First-principles data

Within r2SCAN+rVV10, TaO2(ClO2) (space group Pc) is found to have a low-frequency dielectric constant of 26.8. Y3Al2Si4 (space group P-6m2) was studied in r2SCAN with the coupling to phonons, where its Sommerfeld constant γ from r2SCAN equals 15.48 mJ/(mol K²). Within PBE, cubic CaLi₃ (space group Pm-3m) is found to have a calculated energy band gap of 0.00 eV. As measured, unstrained Cu (Fm-3m) has a volume of 11.81 Å³/atom (diffraction). Within PBEsol, fcc Cu ((001)-plane biaxial strain: +1.5%) is found to have a cell volume per atom of 11.4 Å3/atom. Within PBEsol, sphalerite (SZn) ((001)-plane biaxial strain: +2.4%) is found to have a lowest zone-center optical phonon frequency (negative if imaginary) of 267.5 cm-1. hexagonal C₂VW (space group P6₃/mmc) was studied in r2SCAN, where its max. atomic moment equals 0.80 μ_B, its volume magnetization μ0M equals 0.30 T, its spin polarization ratio at the Fermi energy (absolute value) equals 89 % and its energy by which FM order is favored over the best competing order equals 26 meV per magnetic atom. hexagonal C₂SiZr (space group P6₃mc) was studied in r2SCAN, where its electron effective mass equals 0.50 m₀. An ultrathin sheet of 1T-S₂Ta (space group P-3m1) (1-layer slab) was studied in PBE+D3(BJ), where its energy of cleavage equals 0.59 J/m². Within PET-OMat-S (machine-learned potential), tetragonal CoRuSi₂ (space group P4/mmm) is found to have a shear modulus (VRH average) of 91.93 GPa, an E_VRH of 242.4 GPa, a single-crystal elastic constant C11 of 349.5 GPa, a single-crystal elastic constant C12 of 171.3 GPa, a single-crystal elastic constant C13 of 147.3 GPa and a single-crystal elastic constant C33 of 374.2 GPa. tetragonal F₆InKRb₂ was studied in PBE, where its net spin moment equals 0.00 μB/atom. Within r2SCAN, tetragonal BaInLiSb₂ (space group I-4m2) (without spin polarization) is found to have a D_calc of 5.51 g/cm^3 and an atomization energy per atom of 3.06 eV per atom. Within HSE06, an ultrathin sheet of I₂Mg is found to have a calculated largest energy gap near the Fermi level of 4.615 eV and a calculated HOMO-LUMO gap of 4.615 eV. When ZnO (P63mc) is measured, the refractive index is 2.1 (at 450 nm). When ZnO (zincite, P63mc) is measured, the size of the birefringence is 0.016 (at 589 nm, natural crystal, 99.63% ZnO). ZnO (space group Pm-3n) was studied in r2SCAN, of the electrons alone, at long wavelengths, where its refr. index equals 1.915 and its linear birefringence equals 0.000. monoclinic Bi₄Br₂Ru (space group C2/m) was studied in r2SCAN+rVV10, where its electron density-of-states effective mass equals 0.92 m₀, its m*e along the lightest axis equals 0.31 m₀, its heaviest principal electron mass equals 2.18 m₀, its CB to CB+1 separation ΔE at the CBM k-point equals 0.69 eV, its hole density-of-states effective mass equals 7.00 m₀ and its hole effective mass in the lightest direction equals 1.09 m₀. CuAu-ordered GaAlN2 (space group P-4m2) was studied in PBE, where its cell volume per atom equals 11.2 Å3/atom. Within PBEsol, a neutral missing bismuth atom (site 1 of 2) in trigonal Bi₂In₃Sb (space group P3m1) (24-atom supercell) is found to have a mean density of states in a window of roughly ±0.4 eV centred on EF of 0.286 states/eV per atom.